DFT results

PBEsol+SOC predicts that tetragonal WIr intermetallic in P4/mmm, no. 123 has a density of states within about 0.2 eV of the Fermi energy of 0.478 states/eV per atom.
r2SCAN+rVV10 gives orthorhombic CuC$_8$ (copper carbide) in Pmmm, no. 47 a volume of 9.1 Å^3/atom.
DFT-r2SCAN predicts that Au6SiBi2 in Fm-3m has a ΔE$_f$ of 0.09 eV per atom.
HSE06+SOC gives electrons in monoclinic Sr$_2$BiInO$_6$ (strontium bismuth indium oxide) in P2$_1$/c, no. 14 a thermopower S with 1e+18 carriers/cm³ at room temperature of -384 μV K⁻¹, a thermopower S with 1e+19 carriers/cm³ at room temperature of -196 μV K⁻¹ and a thermopower S with 1e+20 carriers/cm³ at room temperature of -60 μV K⁻¹.
r2SCAN+rVV10 gives monoclinic BaPuCl$_4$ (barium plutonium chloride) in C2/c, no. 15 a saturation magnetic polarisation J$_s$ of 0.41 T.
RPA@r2SCAN gives cubic NiPdGaAl intermetallic in F-43m, no. 216 a ΔE$_f$ of -0.59 eV per atom.
DFT-r2SCAN predicts that tetragonal calcium metastannate (CaSnO$_3$) in I4/mcm, no. 140 has a DOS effective mass m$_d$* of the conduction band of 0.33 m_e, an effective density of states in the conduction band at room temperature of 4.7e+18 cm⁻³, a spacing of the two lowest CBs of 2.65 eV, a hole effective mass m$_h$* of 3.0 m_e, a density of states effective mass of holes of 14 m_e and a valence-band effective DOS at room temperature of 1.2e+21 cm⁻³.
DFT-HSE06 predicts that cubic Sr$_2$RuH$_6$ (strontium ruthenium hydride) in Fm-3m, no. 225 has a volume of 12.1 Å^3/atom. Experiment gives Sr2RuH6 (Fm-3m) a volume of 12.19 Å³/atom (diffraction).
r2SCAN+rVV10 predicts that monoclinic Li$_3$ScPu$_2$Te$_6$ (lithium scandium plutonium telluride) in C2/m, no. 12 has an absolute local spin moment on Pu including SOC of 4.77 μB.
DFT-r2SCAN predicts that rhombohedral CaInF$_3$ (calcium indium fluoride) in R3m, no. 160 (at a temperature of 300 K) has a 50% thermal conductivity accumulation frequency of 38 cm-1 and a 90% thermal conductivity accumulation frequency of 211 cm-1.
r2SCAN+rVV10 gives C8H8BrNO4S in P-1 a DOS effective mass m$_d$* of the conduction band of 4.8 m_e, an effective density of states in the conduction band at room temperature of 2.6e+20 cm⁻³, a spacing of the two lowest CBs of 0.02 eV, a hole effective mass m$_h$* of 8.2 m_e, a density of states effective mass of holes of 10 m_e and a valence-band effective DOS at room temperature of 8.4e+20 cm⁻³.
revTPSS gives tetragonal Hf$_3$Mn$_2$Co intermetallic in P4/mmm, no. 123 a largest site-resolved magnetic moment of 0.69 μB, a saturation magnetic polarisation J$_s$ of 0.04 T, a magnitude of the spin polarization at the Fermi level of 60 % and a ferromagnetic stabilization energy relative to the lowest competing magnetic order of -6 meV per magnetic atom.
DFT-PBEsol gives the (11-20) facet of rhombohedral BaSrTe$_2$ (barium strontium telluride) in R3m, no. 160 (7.0 Å slab) a surface formation energy of 0.56 J m-2.
DFT-r2SCAN gives orthorhombic BaAg$_2$Ga$_5$ intermetallic in Immm, no. 71 an elastic stiffness C11 of 72.7 GPa, an elastic stiffness C12 of 47.6 GPa, an elastic stiffness C13 of 40.3 GPa, an elastic stiffness C22 of 118 GPa, an elastic stiffness C23 of 36.8 GPa and an elastic stiffness C33 of 102 GPa.
DFT-r2SCAN gives Ni7AlP2 in I4/mmm an unscreened intraband plasma energy of 4.10 eV, a minimum Drude plasma frequency over polarization directions of 3.84 eV, a position of the lowest plasmon resonance of 20.99 eV, a Q$_{LSP}$ (−ε′/ε″) at 633 nm of 0.38, an α$_s$ (opaque sample) of 38 % and a luminous transmittance T$_{lum}$ for a 10 nm thin film of 26 %.
r2SCAN+SOC gives Pt2HfO6 in P-31m a hole-band spin splitting of 0.00 meV, a valence-band linear Rashba/Dresselhaus spin-splitting coefficient of 0.00 eV Å, a conduction-band spin splitting of 0.00 meV and a conduction band spin splitting parameter α$_c$ of 0.00 eV Å.